Computed values

| crystal | space group | case | theory | remark | V/N [Å^3/atom] | lab value |
|---|---|---|---|---|---|---|
| HgI4Mg2 | R-3m | - | r²SCAN+rVV10 | - | 34.9 | - |
| CaCd2O3 | P-3m1 | - | r²SCAN | - | 13.2 | - |
| RhIn1−xMnx (x = 0.25) | Pm-3m | configurationally random alloy | r²SCAN | - | 15.9 | - |
| Mg5Zn | Amm2 | +2% biaxial strain in the (100) plane | HISS | - | 21.9 | - |
| Cu2PbSe4Zn | I-4 | at 4 GPa | r²SCAN | - | 22.6 | - |
| D024 Pd3Ti | - | - | B3LYP | - | 15.4 | Pd3Ti (Pm-3m): volume 13.94 Å³/atom (diffraction) |
| BaSrF2 | C2/m | - | HSE06 | - | 28.7 | - |
| BaLaMg4 | F-43m | - | r²SCAN | - | 30.9 | - |
| YbFe3NiSb12 | R-3 | - | r²SCAN | - | 22.3 | - |
| SeSnTe | I212121 | - | GGA-PBEsol | doubtful: it relaxed to a cell whose proportions differ from the given one's by over 8% | 33.6 | - |
| Ge4MgPd3Y2 | P-4m2 | - | r²SCAN | - | 18.7 | - |
| Nb2VW3 | P4/mmm | - | r²SCAN+SOC | - | 16.0 | - |
| GeO8Si2Ti | Immm | +1.6% biaxial strain in the (001) plane | MACE-MPA-0 (machine-learned potential) | - | 9.3 | - |
| PdPtZr2 | Cmmm | - | PET-MAD-S 1.6 (machine-learned potential) | - | 18.5 | - |
| In2O7Si2 | P21/m | -0.75% uniaxial strain along [100] | r²SCAN | - | 11.8 | unstrained In2O7Si2 (C2/m): volume 11.89 Å³/atom (300 K, diffraction) |
| Li3Tl3CaI8 | R-3m | - | r²SCAN+rVV10 | - | 35.8 | - |
| K2ScIO6 | R-3m | - | r²SCAN | - | 14.1 | - |
| fct CoPt | - | - | revTPSS | - | 13.0 | volume 13.34 Å³/atom (diffraction) |
| CaSnO3 | Pnma | - | B3LYP | - | 12.7 | volume 12.42 Å³/atom (diffraction) |
| La2HPO2 | Cmcm | - | r²SCAN+D4 | - | 17.4 | - |
| In3La3Pt2 | P-62m | - | r²SCAN | - | 26.5 | - |
| AlBa2Ge2 | C2/m | - | r²SCAN | - | 31.2 | - |
| I5Li2Na3 | Imm2 | - | MACE-MPA-0 (machine-learned potential) | - | 35.1 | - |
| rutile HfO2 | - | +1% biaxial strain in the (001) plane | TM | - | 12.6 | unstrained HfO2 (P21/c): volume 11.53 Å³/atom (diffraction) |